Computed values

- orthorhombic iridium diselenide (space group Pnma), with r2SCAN cell and atomic positions: r2SCAN0 calculated energy gap 1.44 eV [experimental value: optical gap 1.0 eV (300 K, direct, approximate)]
- rock-salt EuTe (space group Fm-3m): HSEsol calculated energy gap 1.26 eV [experimental value: band gap 2.0 eV (4f-5d, optical spectroscopy)]
- monoclinic Pa$_{2}$IBr$_{8}$ (space group C2/m): hybrid DFT (HSE06) calculated energy gap 0.82 eV
- monoclinic Ag$_{3}$NiF$_{6}$ (space group P2$_{1}$/c): hybrid DFT (HSE06) calculated energy gap 1.56 eV
- gamma-Ge3N4 (space group Fd-3m): r2SCAN50 calculated energy gap 6.39 eV
- monoclinic BiCrBr$_{6}$ (space group C2): hybrid DFT (HSE06) calculated energy gap 2.50 eV
- trigonal Sr$_{3}$NiFe$_{2}$O$_{9}$ (space group P$\bar{3}$m1): hybrid DFT (HSE06) calculated energy gap 0.00 eV
- tetragonal Pb$_{4}$SnS$_{5}$(100) (space group I4/m), 13.9 Å thick film: hybrid DFT (HSE06) calculated energy gap 0.70 eV [experimental value: bulk Pb0.8Sn0.2S (alloy, Pnma): band gap 1.22 eV (295 K, diffuse reflectance)]
- tetragonal LiAgAl$_{2}$Se$_{4}$ (space group I$\bar{4}$): hybrid DFT (HSE06) calculated energy gap 3.13 eV
- trigonal In$_{2}$Zn$_{2}$O$_{5}$ (space group P$\bar{3}$m1): r2SCANh calculated energy gap 2.37 eV [experimental value: In2Zn2O5 (phase not stated): band gap 2.9 eV (3.6e+20 carriers per cm³)]
- Bi5Ga2O5F6 (space group P4/mmm): DFT (r2SCAN) calculated energy gap 0.00 eV
- orthorhombic Hf$_{3}$ZrN$_{4}$ (space group Pmmm): BLYP calculated energy gap 0.00 eV